First-principles data

When orthorhombic SrLaAuSe₃ [#63] is calculated with r²SCAN+rVV10, the a-axis hole mass mh,a is 0.61 m_e, the mh* (∥ c) is 1.0 m_e and the mh* along b is 1.7 m_e.
We ran PET-MAD-S 1.6 (machine-learned potential) on monoclinic Al₄GaP₃As₂ [#8] and found that its enthalpy of formation is -0.65 eV per atom.
When tetragonal Rh₂VSn [#139] is calculated with DFT-r2SCAN, the enthalpy of formation is -0.49 eV per atom.
We ran r²SCAN+U shifted to the HSE06 gap on tetragonal CeMn₂Ge₄O₁₂ [#125] and found that its calculated absorption onset energy minus bandgap is 0.00 eV, its optical absorption edge at 10 μm⁻¹ (direct transitions only) is 1.80 eV, its linear absorption coefficient (direct transitions, 589 nm) is 0.68 per μm and its ideal solar cell efficiency for a 0.5 μm thick absorber with direct absorption only is 15.8 %.
We ran DFT-r2SCAN on monoclinic CoIr₂PdGe₄ [#6] and found that its density of states within about 0.4 eV of the Fermi energy is 0.362 states/eV per atom.
We ran DFT-r2SCAN on tetragonal Mg₂PAt [#122] and found that its lowest ω_opt(Γ) (< 0 if imaginary) is 49.21 cm-1, its direction-averaged optical dielectric constant is 5.189, its isotropically averaged refractive index n(λ → ∞) is 2.278 and its refractive index difference ne − no is -0.045.
We ran DFT-PBEsol on triclinic Ag₂Mo₂O₇ [#2] and found that its volume is 13.4 Å3/atom. As measured, Ag2Mo2O7 (P-1) has a volume of 13.37 Å³/atom (diffraction).
When hexagonal VO [#194] is calculated with r²SCAN+U, the site magnetic moment (max.) is 2.11 Bohr magnetons, the magnetization is 0.00 T and the energy by which FM order is favored over the best competing order is -508 meV per magnetic atom.
When orthorhombic PbTi₂SnO₆ [#38] is calculated with DFT-HSE06, the enthalpy of formation is -2.41 eV per atom.
When a neutral Ge vacancy in epsilon1-Cu3Ge [Pmmn] (Ge-rich) is calculated with DFT-r2SCAN, the unrelaxed defect formation energy is 1.32 eV.
We ran DFT-r2SCAN on orthorhombic YRhAl₃ [#62] and found that its partial DOS of Y 4d states at EF per eV and Y atom is 0.74, its partial DOS of Rh 4d states at EF per eV and Rh atom is 0.36 and its partial DOS of Al 3p states at EF per eV and Al atom is 0.27.
We ran r²SCAN+rVV10 on monoclinic BaThTe₄ [#12] (remark: metallic, and in good metals electrons carry most of the heat) and found that its bulk modulus divided by modulus of rigidity is 1.80, its longitudinal acoustic velocity is 3.21 km s⁻¹, its vt is 1.81 km s⁻¹, its average elastic wave velocity vm is 2.02 km s⁻¹, its Debye temperature is 183 K and its minimum lattice thermal conductivity is 0.35 W/mK.
We ran r²SCAN+rVV10 on monoclinic ThTe₂I₂ [#12] (600 K) and found that its median speed of heat-carrying phonons along the highest-κ direction is 1.1 km s⁻¹ and its median lifetime of phonons carrying heat along the best-conducting direction is 8.9 ps.
We ran r²SCAN with HSE06 band edges on a sulfur vacancy in tetragonal InPS₄ [#82] (remark: further charges may be stable) and found that its no. of unpaired e⁻ (charge +2) is 0.00, its no. of unpaired e⁻ (charge 0) is 0.00, its no. of unpaired e⁻ (charge -1) is 1 and its no. of unpaired e⁻ (charge -2) is 0.00.
We ran r²SCAN with HSE06 band edges on a molybdenum vacancy in tetragonal Sr₂MgMoO₆ [#87] (remark: further charges may be stable) and found that its (4+/3+) charge transition level above the VBM is 0.55 eV, its (4+/3+) charge transition level below the CBM is 2.99 eV, its (3+/2+) charge transition level above the VBM is 1.05 eV, its (3+/2+) charge transition level below the CBM is 2.49 eV, its (2+/2-) charge transition level above the VBM is 2.07 eV and its (2+/2-) charge transition level below the CBM is 1.47 eV.
When rhombohedral PuH₂Cl [#166] is calculated with r²SCAN+rVV10, the effective mass of electrons in the (001) plane is 16 m_e.